First-principles data

A (11-2)-oriented surface of monoclinic Co3AlSi5 (space group C2/c) (spin polarisation off) was studied in DFT-r2SCAN, where its specific surface energy equals 1.7 J/m². Within DFT-r2SCAN, cubic Cd2Pb (space group Fm-3m) is found to have a volume per atom of 29 A^3/atom. Within DFT-r2SCAN, hexagonal YbRh3B2 (space group P6/mmm) is found to have a N(EF) of 0.65 per eV per atom. Zr3Au2Al (space group Fd-3m) was studied in DFT-r2SCAN, where its 450 nm reflectance equals 45 %, its 550 nm reflectance equals 53 %, its 633 nm reflectance equals 59 % and its 650 nm reflectance equals 59 %. Within r²SCAN+U, BaCrF5 (space group P212121) (at 300 K) is found to have a phononic part of the thermal conductivity of 1.3 W m⁻¹ K⁻¹, a κ_lat without phonon-isotope scattering of 1.3 W m⁻¹ K⁻¹, a lattice thermal conductivity at a grain size of 100 nm of 1.2 W m⁻¹ K⁻¹, a thermal diffusivity due to phonons of 0.52 mm²/s, a ρc_v of 2.50 MJ/(m³ K) and a heat-capacity-weighted phonon–phonon linewidth in per cent of frequency of 3.4. Within DFT-r2SCAN, rhombohedral Li3TeS3Br (space group R3m) is found to have a modulus of the bromine nuclear quadrupole coupling e²Qq/h of 33.2 MHz and a max. NQR freq. (Br) of 16.6 MHz. Within DFT-r2SCAN, orthorhombic TaSbO4 (space group Pnna) is found to have a modulus of rigidity of 52.1 GPa, an elastic modulus of 134 GPa, a lateral contraction ratio ν of 0.28, a density ρ of 7.42 g/cm3, a hydrostatic bulk modulus of 100 GPa and a universal anisotropy index A^U of 1.2. As measured, TaSbO4 (stibiotantalite, Pna21) has a density of 7.5 g/cm³. Within DFT-r2SCAN, tetragonal Sc4Co3Ga16 (space group P4/mmm) is found to have a bare Drude plasma energy of 2.75 eV, a smallest principal Drude plasma energy ħω_p of 1.66 eV, a lowest plasmon excitation energy of 14.95 eV, a solar absorptance of an opaque sample of 42 %, a visible transmittance T_vis at a film thickness of 10 nm of 15 % and a hyperbolic window width of 0.00 eV. La7Pt2In2 (space group Imm2) was studied in DFT-r2SCAN, where its net magnetization equals 0.0 μB per atom. tetragonal Co2IrAl3 (space group P4/mmm) was studied in DFT-r2SCAN, where its magnitude of ms(Co) with SOC equals 0.64 μB. Li3Ce3USe8 (space group R-3m) was studied in r²SCAN+rVV10, where its valence band edge splitting ΔEv between spin channels equals 1.37 eV and its fully spin-polarised energy range at the bottom of the conduction band equals 0.67 eV. hexagonal Cs2NaAu3(CN)6 (space group P6_3/mmc) was studied in DFT-r2SCAN, where its electronic part of the relative permittivity (εel) equals 3.07, its phonon contribution to the static permittivity equals 2.25, its optical index n equals 1.75, its refractive index anisotropy (Δn) equals 0.083, its R (below Eg) equals 0.075 and its electronic part of the polarisability (αel) equals 37.8 Å³ per formula unit. Within r²SCAN+U, monoclinic BaCoCr2O8 (space group C2/m) is found to have a modulus of the cobalt nuclear quadrupole coupling e²Qq/h of 92.9 MHz, a max. NQR freq. (Co) of 19.4 MHz, an EFG tensor eigenvalue Vzz for Cr of 1.50 ×10²¹ V/m², a Cr-site field-gradient asymmetry parameter of 0.12, a modulus of the chromium nuclear quadrupole coupling e²Qq/h of 5.44 MHz and a max. NQR freq. (Cr) of 2.73 MHz. Within r²SCAN+rVV10, I41/a ZrGeO4(103) on Fddd RuGa2(111) is found to have a separation work of 2.31 J/m², a shortest distance across the interface of 1.91 angstrom and an interface dipole potential step ΔV of 1.77 eV. hexagonal Ti4InGaC2 (space group P-6m2) was studied in DFT-r2SCAN (remark: metallic, and in good metals electrons carry most of the heat), where its Pugh's ratio B/G equals 1.28, its compressional wave velocity equals 7.12 km/s, its shear wave velocity equals 4.40 km/s, its average acoustic velocity equals 4.86 km/s, its characteristic Debye temperature Θ equals 596 K and its minimum lattice contribution to the thermal conductivity equals 1.5 W m⁻¹ K⁻¹. Within DFT-r2SCAN, monoclinic CaIrF6·2H2O (space group P2_1/c) is found to have a volume per atom of 11 A^3/atom. In the lab, CaIrF6·2H2O (P21/c) shows a volume of 10.93 Å³/atom (296 K, diffraction). Within DFT-r2SCAN, orthorhombic La2Mg4RuAg (space group Amm2) is found to have an Im ε_inter at ħω = 0.5 eV of 75, an Im ε_inter at ħω = 0.75 eV of 45, an Im ε_inter at ħω = 1 eV of 30, an Im ε_inter at ħω = 1.25 eV of 25, an Im ε_inter at ħω = 1.5 eV of 23 and an Im ε_inter at ħω = 2 eV of 17. Within r²SCAN+rVV10, orthorhombic Ca5Sn2As6 (space group Pbam) is found to have a modulus of rigidity of 20.7 GPa, an elastic modulus of 54.6 GPa, a lateral contraction ratio ν of 0.32, a density ρ of 4.46 g/cm3, a hydrostatic bulk modulus of 50.2 GPa and a universal anisotropy index A^U of 4.1. hexagonal CsMgBr3 (space group P6_3/mmc) (absolute temperature 300 K) was studied in r²SCAN+rVV10, where its frequency ω at which the normalized cumulative κL reaches 50% equals 58 cm⁻¹ and its frequency ω at which the normalized cumulative κL reaches 90% equals 226 cm⁻¹. orthorhombic Li2Te2O5 was studied in DFT-r2SCAN, where its effective electron mass in the b direction equals 1.7 m0, its electron effective mass along [001] equals 2.0 m0 and its electron m* (∥ a) equals 12 m0. Within DFT-r2SCAN, trigonal Ba3SrTa2O9 (space group P-3m1) ((10-10) in-plane biaxial strain of -1.2%) is found to have a volume per atom of 15 A^3/atom. Measurements on unstrained Ba3SrTa2O9 (P63/mmc) find a volume of 16.34 Å³/atom (diffraction). A F-for-C substitution paired with a C-on-Si antisite defect in 4H-SiC was studied in DFT-HSE06, where its association energy (positive means attraction) for EF at the VBM equals 1.77 eV, its association energy (positive means attraction) for EF at midgap equals 1.53 eV, its association energy (positive means attraction) for EF at the CBM equals 2.39 eV and its association energy (positive means attraction) for neutral pair from neutral constituents equals 2.22 eV. MgRh6Ga5 (space group Immm) was studied in DFT-r2SCAN, where its 450 nm reflectance equals 47 %, its 550 nm reflectance equals 47 %, its 633 nm reflectance equals 47 % and its 650 nm reflectance equals 47 %. rhombohedral Rb2Pa(BO3)2 (space group R-3m) was studied in DFT-r2SCAN, where its E_hull equals 15 meV/atom, its cohesive energy equals 6.21 eV/atom, its density ρ equals 5.13 g/cm3 and its energy of formation including the spin-orbit interaction equals -2.818 eV/atom. A (010)-oriented surface of orthorhombic Fe2Pd7 (space group Fmmm) (film thickness 11.3 Å) was studied in optPBE-vdW, where its work function φ equals 5.0 eV. Within DFT-HSE06, a Be-for-B substitution in monoclinic Tm4O4(BO3)Cl (space group P2_1/c) (remark: 4f levels left out) is found to have a (0/+1) thermodynamic transition level above the valence band edge of 0.99 eV, a (0/+1) thermodynamic transition level below the conduction band edge of 5.54 eV, a (-1/0) thermodynamic transition level above the valence band edge of 1.01 eV and a (-1/0) thermodynamic transition level below the conduction band edge of 5.53 eV. tetragonal Co3RuIr4 (space group P4/mmm) was studied in DFT-r2SCAN, where its Bader partial charge averaged over Co sites equals 0.46 e, its Bader partial charge averaged over Ru sites equals 0.30 e and its Bader partial charge averaged over Ir sites equals -0.42 e. anatase HfO2 (absolute temperature 300 K) was studied in DFT-r2SCAN, where its lattice contribution to the thermal conductivity parallel to a equals 20 W m⁻¹ K⁻¹, its lattice thermal conductivity along the b axis equals 20 W m⁻¹ K⁻¹ and its lattice thermal conductivity along [001] equals 8.5 W m⁻¹ K⁻¹. Experimentally, HfO2 (monoclinic, P21/c) has a thermal conductivity of 1.67 W/(m K) (311 K). Experimentally, HfO2 (phase not stated) has a thermal conductivity of 1.14 W/(m K) (298 to 698 K). CrMn2Pt9 (space group P4/mmm) was studied in DFT-r2SCAN, where its nearest-neighbour Cr–Pt distance equals 2.74 angstrom, its shortest Pt–Pt distance equals 2.74 angstrom and its nearest-neighbour Mn–Pt distance equals 2.76 angstrom. Within DFT-r2SCAN, a (012)-oriented surface of triclinic Mn4Al11 (space group P-1) is found to have a specific surface energy of 1.5 J/m². Within HSE03, the (100) surface of BaMnP (space group P4/nmm) (3.8 Å film) is found to have a calculated E_gap of 0.0 eV. monoclinic MnAsSe4 (space group C2/m) was studied in r²SCAN+rVV10, where its volume dependence of the magnetic moment, ∂ln m/∂ln V equals 0.32 and its hydrostatic bulk modulus equals 30.3 GPa.